Simulation summary

Task: estimate the r²SCAN result for Zr2GeTiO8 (space group I-4).
Answer: lowest optical phonon at the zone centre (negative if imaginary) 153.9 cm⁻¹, mean lattice thermal conductivity at 300 K 6.095 W/(m K), lattice thermal conductivity across the c axis at 300 K 6.947 W/(m K) and mean lattice thermal conductivity at 300 K with a single isotope of each element 6.127 W/(m K)

Q: What does PET-OMat-S (machine-learned potential) give for YMn2GeSi (space group I4mm)?
A: The lowest optical phonon at the zone centre (negative if imaginary) is 152.5 cm⁻¹.

Q: What does r²SCAN give for Si0.95Mg0.05O1.542N0.272 glass (remark: a learned potential made the glass)?
A: The formation energy is -2.554 eV/atom.

Task: estimate the GFN1-xTB (tight binding) result for ZrSe3 (space group P21/m) (+3% biaxial strain in the (001) plane, other dimensions held).
Answer: calculated band gap 0.40 eV
Experimentally, unstrained ZrSe3 (ZrSe3 type, P21/m) has an optical gap of 1.25 eV.

Q: What does r²SCAN+rVV10 give for Sc2Te3 (space group C2/m)?
A: The volume is 29.9 Å³/atom.
As measured, Sc2Te3 (Fddd) has a volume of 29.41 Å³/atom (298 K, diffraction).

Task: estimate the r²SCAN result for La2NiIr3P4 (space group P-4m2).
Answer: site moments (Ni) 0.63 μB

Task: estimate the HSE06 result for a neutral La-on-Zn antisite (4-fold site) in LaZn3Si (space group I4mm) (25-atom cell).
Answer: density of states within about 0.4 eV of the Fermi level 0.257 states/eV per atom

Task: estimate the r²SCAN result for MgCd2S3 (space group Cmc21).
Answer: net magnetic moment 0.00 μB/atom

Task: estimate the r²SCAN result for Sc4NiPdCu2 (space group R-3m).
Answer: mean Bader basin volume (Sc) 11.2 Å³, mean Bader basin volume (Ni) 22.5 Å³, mean Bader basin volume (Pd) 25.8 Å³ and mean Bader basin volume (Cu) 20.7 Å³

Task: estimate the r²SCAN+rVV10 result for ZrI2 (space group P-1).
Answer: net magnetic moment 0.00 μB/atom

Q: What does r²SCAN+rVV10 give for RuBrCl5 (space group C2/c)?
A: The mean electron effective mass is 10.00 m_e.

Q: What does r²SCAN + spin-orbit coupling give for holes in LiReO2F4 (space group P-421m) (remark: The holes are so heavy that they may hop rather than move in bands, which the calculation assumes)?
A: The highest power factor over relaxation time (300 K) is 2.3 ×10¹⁰ W/(m K² s), the highest power factor over relaxation time (600 K) is 1.3 ×10¹⁰ W/(m K² s) and the highest power factor over relaxation time (900 K) is 0.92 ×10¹⁰ W/(m K² s).